Crystal, Symmetry, Case, Method, Remark, Computed lowest direct band-gap energy E_dir [eV], experiment
B4 magnesium oxide, -, -, GW (G₀W₀@PBEsol), -, 5.683, "MgO (magnesia, Fm-3m): band gap 7.8 eV"
potassium fluoride, "Fm-3m, cubic", -, PBE+D3, -, 6.316, band gap 10.7 eV (rocksalt)
AlScN2, "R3m, rhombohedral", -, HSE, -, 4.372, -
Sn5Si3, "P-43m, cubic", -, B3PW91, -, 0.877, -
manganese phosphorus trisulfide, "C2/m, monoclinic", -1.5% biaxial strain in the (001) plane, rev-vdW-DF2, -, 0.964, "unstrained MnPS3 (monoclinic, C2/m): band gap 3.0 eV"
Cu2BaSe2, "I4/mmm, tetragonal", -, GGA-PBEsol, -, 0.277, Cu2BaSe2 (Pnma): band gap 1.63 eV (diffuse reflectance)
TaSbO5, I4mm, at 6 GPa, PBE0@PBE, -, 4.683, -
Ga7P4Sb3, "Cm, monoclinic", +1.5% biaxial strain in the (001) plane, GGA-PBE, doubtful: the gap is so narrow that the bands may be crossed or inverted, 0.058, -